1. AsIn4NP2 (P3m1): PBEsol volume 23 Å^3/atom
2. Bi2Mg6N (Fm-3m): MS0 volume 20 Å^3/atom
3. Al3As2GaN2 (Cmm2): PET-OMAD-S (machine-learned potential) volume 16 Å^3/atom
4. MgGeP2 (I-42d): r2SCAN+rVV10 volume 22 Å^3/atom
5. Al2Co2FeRuTi2 (P-4m2): r2SCAN volume 12 Å^3/atom
6. AgO2Tl (R-3m): r2SCAN volume 16 Å^3/atom
7. SSe4Sn5 (C2/m): r2SCAN+rVV10 volume 26 Å^3/atom
8. Pd20Sb7 (R-3): r2SCAN+rVV10 volume 16 Å^3/atom [observed: volume = 16.22 Å³/atom (diffraction)]
9. Zr3Cd3Cu2 (P-62m): HSE06 volume 19 Å^3/atom
10. FeCo2Se4 (C2/m): PET-OMat-S (machine-learned potential) volume 17 Å^3/atom
11. In2Pd3Zn (P4/mmm): optB88-vdW volume 17 Å^3/atom
12. BRu (P-6m2): PBEsol volume 10 Å^3/atom
13. BiCu2LaO2Te2 (Cm): r2SCAN volume 20 Å^3/atom
14. Al3N2Sc9 (P-3m1), +3% biaxial strain in the (0001) plane: MACE-MPA-0 (machine-learned potential) volume 20 Å^3/atom
15. AuNi2Se3 (P-3m1): r2SCAN volume 18 Å^3/atom
16. PdScSn (F-43m): r2SCAN volume 22 Å^3/atom